Calculated properties

Compound & Symmetry & Case & measured & Theory & Remark & Result \\
\hline
cubic ordered Cd0.25Zn0.75S & P-43m & - & Cd0.25Zn0.75S (alloy, P63mc): band gap = 3.2 eV (film, optical absorption) & G0W0 from r2SCAN & - & computed G0W0 band gap 3.26 eV \\
ZnS2 & Pa-3 & - & - & PBE & - & ΔE_f -0.37 eV/atom \\
Tl2CeGeSe4 & P2/m & - & - & HSE06 & - & computed minimum vertical gap between the valence and conduction bands 0.88 eV; computed band gap with SOC 0.76 eV; computed min. direct gap (incl. SOC) 0.76 eV \\
monoclinic HfCu2TeSe2 & C2/m & - & - & r²SCAN & - & energy above hull (E_hull) 49 meV per atom; cohesive energy E_c 4.34 eV/atom; calculated density 7.07 g/cm³; energy of formation including the spin-orbit interaction -0.760 eV/atom \\
I41/a BaAu2O4(112) on P42/mnm NiF2(110) & - & - & - & r2SCAN+rVV10 with HSE06 band edges & - & valence band step from the substrate to the film 1.18 eV; conduction band step from the substrate to the film -1.80 eV \\
orthorhombic RhCaAs2 & Pnma & - & - & r²SCAN & - & unscreened Drude plasma energy 3.05 eV; minimum unscreened plasma energy over polarizations 1.29 eV; energy of the lowest-lying plasmon 16.46 eV; solar absorptance of an opaque sample 53 %; daylight transmittance of a 10 nm film 26 %; spectral width of the hyperbolic regime 0.02 eV \\
trigonal GaMnIO6 & P-31c & - & - & r²SCAN & - & energy above hull (E_hull) 160 meV per atom; cohesive energy E_c 3.90 eV/atom; calculated density 5.63 g/cm³; energy of formation including the spin-orbit interaction -1.185 eV/atom \\
BaZrO3 (100) [Pm-3m]/LaSeF (10-10) [P6_3/mmc] heterojunction & - & - & - & r2SCAN+rVV10 with HSE06 band edges & - & valence band step from the substrate to the film -0.80 eV; conduction band step from the substrate to the film 1.43 eV \\
Zn2GaAl9 & P4/mmm & - & - & r²SCAN & metallic, and in good metals electrons carry most of the heat & Pugh's ductility index (B/G) 2.48; longitudinal speed of sound 5.89 km s⁻¹; shear sound velocity 3.02 km s⁻¹; average sound velocity 3.38 km s⁻¹; Debye temperature 401 K; minimum lattice thermal conductivity κ_min 1.1 W/m-K \\
ScZrAg2 & P4mm & - & - & r²SCAN & - & ħω_p 3.54 eV; root mean square (RMS) electron velocity on the Fermi surface 3.36 ×10⁵ m/s; product of electrical resistivity ρ and carrier mean free path λ 14.8 ×10⁻¹⁶ Ω m²; smallest intraband plasma frequency 3.37 eV; maximum Drude plasma frequency 3.85 eV; resistivity scaling figure of merit ρλ for the best axis 13.1 ×10⁻¹⁶ Ω m² \\
tetragonal Nb3Ta2Ti & P4/mmm & +3% uniaxial strain along [110], other dimensions held & - & CHGNet 0.3.0 (machine-learned potential) & - & frequency of the lowest Γ-point optical mode (negative values denote imaginary frequencies) 30.62 cm-1 \\
NiPtAl & I4mm & - & - & r²SCAN & - & maximum ρλ over the transport axes 9.79 ×10⁻¹⁶ Ω m² \\
BaMgIn11 & C2/m & - & - & r²SCAN & - & bulk modulus 39 GPa \\
orthorhombic SnGaIrCa & Amm2 & recoil-free γ-ray resonance absorption by iridium-193 & - & r²SCAN & - & site-averaged isomer shift δ_IS (rel. to Ir metal) 0.35 mm/s \\
Ba2InOsO6 & Fm-3m & at 600 K & - & r²SCAN & - & phonon frequency below which 50% of the heat is carried 77 cm-1; phonon frequency below which 90% of the heat is carried 216 cm-1 \\
rhombohedral SnPb4Te5 & R-3m & -3% biaxial strain in the (0001) plane, other dimensions held & Pb0.8Sn0.2Te (alloy, Fm-3m): band gap = 0.21 eV (300 K, p-type, electrolyte contact, near-surface region, capacitance-voltage extrapolation) & HSEsol & - & computed VBM–CBM gap 0.50 eV \\
cubic Ta2Cd2O7 & Fd-3m & free holes & - & HSE06+SOC & - & 300 K Seebeck coefficient when doped to 1e+18 carriers per cubic centimeter 773 μV K⁻¹; 300 K Seebeck coefficient when doped to 1e+19 carriers per cubic centimeter 574 μV K⁻¹; 300 K Seebeck coefficient when doped to 1e+20 carriers per cubic centimeter 376 μV K⁻¹; 300 K Seebeck coefficient when doped to 1e+21 carriers per cubic centimeter 175 μV K⁻¹ \\
NaRhTe2 & P-3m1 & - & - & r2SCAN+rVV10 & - & energy above hull (E_hull) 10 meV per atom; cohesive energy E_c 3.68 eV/atom; calculated density 6.40 g/cm³; energy of formation including the spin-orbit interaction -0.676 eV/atom \\
tetragonal NiCsPS4 & I4/mcm & - & - & HSE06 & - & computed minimum vertical gap between the valence and conduction bands 3.08 eV; computed band gap with SOC 2.96 eV \\
monoclinic CaSr2Ba3Te6 & C2/m & - & - & r2SCAN+rVV10 & - & specific heat c_v at 298 K 0.211 J/g·K \\
monoclinic Ag2GeS3 & Cc & - & - & r²SCAN & - & stiffness coefficient c46 -4.2 GPa \\
Sr2CaMoN4 & Pmn21 & - & - & r²SCAN & without LO-TO splitting & highest phonon wavenumber at q = 0 (without LO–TO splitting) 854 cm-1 \\
Cr3Ni12In & P4/mmm & - & - & r²SCAN & - & 5p orbital population per In atom (occupied states) 2.5; occupied In 5p band center relative to the Fermi level -4.17 eV \\
Sr3Ag2Ge4 & C2/m & - & - & r²SCAN & - & interband imaginary permittivity ε″ at 3 eV 11; interband imaginary permittivity ε″ at 5 eV 6.0 \\